{"compound": "Li4BeB2N4", "space_group": "P2", "method": "DFT-r2SCAN", "average volume per atom [A^3/atom]": 10}
{"compound": "tetragonal Nb2MoSn", "space_group": "P42/mmc", "method": "DFT-r2SCAN", "formation enthalpy [eV/atom]": -0.2}
{"compound": "rhombohedral La4As3", "space_group": "R-3m", "method": "DFT-PBE", "mass density [g/cc]": 5.71, "energy relative to competing phases [meV/atom]": 54, "E_coh [eV/atom]": 4.98, "DOS at the Fermi level [per eV per atom]": 0.38}
{"compound": "beta-tin elemental silicon", "method": "GFN1-xTB (tight binding)", "average volume per atom [A^3/atom]": 17, "experimental value": "Si (Fd-3m): volume = 20.02 Å³/atom (diffraction)"}
{"compound": "cubic LuAuIn", "space_group": "F-43m", "method": "DFT-r2SCAN", "mass density [g/cc]": 11.03, "energy relative to competing phases [meV/atom]": 73, "E_coh [eV/atom]": 4.11, "DOS at the Fermi level [per eV per atom]": 0.98}
{"compound": "tetragonal TlInTe2", "space_group": "I4/mcm", "method": "DFT-HSE06", "calculated VBM–CBM gap [eV]": 1.0, "experimental value": "band gap = 0.86 eV (indirect)"}
{"compound": "rhombohedral Bi2Se3", "space_group": "R-3m", "method": "r²SCAN, of the electrons alone", "Δn": 0.950, "refractive index": 3.910}
{"compound": "Na3PS4", "space_group": "I-43m", "method": "r²SCAN+rVV10", "m*_DOS,e [m_0]": 0.60, "electron effective mass in the lightest direction [m_0]": 0.61, "largest principal value of the conduction-band effective mass tensor [m_0]": 0.61, "vertical energy gap from the conduction band edge to the next band up [eV]": 2.11, "density of states effective mass of holes mdh [m_0]": 2.57, "effective hole mass mh* along the direction of smallest mass [m_0]": 1.29}
{"compound": "tetragonal Pb3Hf2O7", "space_group": "I4/mmm", "system": "at 1.5 GPa", "method": "DFT-HSE06", "calculated VBM–CBM gap [eV]": 3.1}
{"compound": "trigonal Cu3AlS4", "space_group": "P3m1", "method": "r²SCAN+rVV10", "mass density [g/cc]": 4.13, "energy relative to competing phases [meV/atom]": 174, "E_coh [eV/atom]": 4.01, "DOS at the Fermi level [per eV per atom]": 0.23}
{"compound": "AlB2-type niobium diboride", "space_group": "P6/mmm", "system": "+2% uniaxial strain along [11-20]", "method": "DFT-PBE", "remark": "without LO-TO splitting", "highest optical phonon frequency at Γ [cm^-1]": 773}
{"compound": "CaHgZnTe3", "space_group": "P3m1", "method": "DFT-PBEsol", "lowest Γ-point phonon frequency excluding acoustic modes (imaginary reported as negative) [cm^-1]": 10.88}